DFT results

RhScLaSi2 in I-4m2 was studied in DFT-r2SCAN, where its La 5d electron count per atom (filled states) equals 2.3, its band center ε_5d − EF of occupied La states equals -2.28 eV, its La 4f electron count per atom (filled states) equals 0.2, its band center ε_4f − EF of occupied La states equals -1.64 eV, its Sc 3d electron count per atom (filled states) equals 1.9 and its band center ε_3d − EF of occupied Sc states equals -1.93 eV.

Ru2Sm3Ge2 in Pbcm was studied in DFT-r2SCAN, where its bulk modulus K equals 101 GPa.

Within DFT-r2SCAN, GaNb4C2Sb in P-6m2 is found to have a principal EFG component Vzz at the Ga site of -13.6 ×10²¹ V/m², an EFG asymmetry parameter η at the Ga site of 0.00, an absolute value of the nuclear quadrupole coupling constant of gallium of 56.1 MHz, a maximum gallium nuclear quadrupole resonance (NQR) frequency of 28.1 MHz, a principal EFG component Vzz at the C site of 0.08 ×10²¹ V/m² and an EFG asymmetry parameter η at the C site of 0.00.

Li2IrIn in I4/mmm was studied in DFT-r2SCAN, where its mass density equals 8.842 g/cm3, its unit-cell parameter a equals 3.893 Å and its average distance from the In site to its 12 nearest neighbors equals 2.773 Å.

the In0.625Al0.1875Ga0.1875As–InP heterointerface, coherently strained to (001)-oriented InP was studied in HSE06 + spin-orbit coupling, where its conduction-band offset (InP minus In0.625Al0.1875Ga0.1875As) equals 0.169 eV, its valence-band offset (In0.625Al0.1875Ga0.1875As minus InP) equals 0.359 eV, its calculated Eg(In0.625Al0.1875Ga0.1875As) equals 0.856 eV and its calculated Eg(InP) equals 1.384 eV.

delafossite GaAgO2 in R-3m (-0.8% uniaxial deformation along [0001]) was studied in DFT (LDA), where its E_strain equals 1.245 meV per atom and its uniaxial tensile stress (negative in compression) equals -3.586 GPa.

Within DFT-r2SCAN, BiZnPt5 in P4/mmm is found to have an ε1 at 633 nm of -10 and an imaginary part of the relative permittivity at 633 nm of 33.

CuAu-ordered CuGaS2 in P-4m2 was studied in DFT-PBEsol, where its mean atomic volume equals 18.6 Å3/atom. Measurements on CuGaS2 (I-42d) find a volume of 18.72 Å³/atom (diffraction).

Within DFT-r2SCAN, Cu2AuGa in Pmmn is found to have a nearest-neighbour Cu–Cu distance of 2.58 Å, a minimum Cu–Ga interatomic distance of 2.58 Å and a minimum Au–Ga interatomic distance of 2.69 Å.

Within r2SCAN+U, inverse trirutile WV2O6 is found to have a percentage change in lattice constant a for a volume change of 1% of 0.34 and a relative change in cell parameter c (%) for a relative volume change of 1% of 0.32.

HgC4N2H4Br2 in C2/m was studied in r2SCAN+rVV10, where its CB effective mass me* at 7° from the a* direction equals 1.1 m₀, its electron effective mass along [010] equals 2.2 m₀ and its electron effective mass in a direction tilted 7 degrees from the c axis equals 3.2 m₀.

Within r2SCAN+rVV10, P63/mmc Nb2GaC(0001) on Cmcm ZrSi2(010) is found to have a work of separation per unit area of 5.43 J/m2, a shortest interatomic distance across the interface of 2.62 Å and a contact potential difference of -0.579 eV.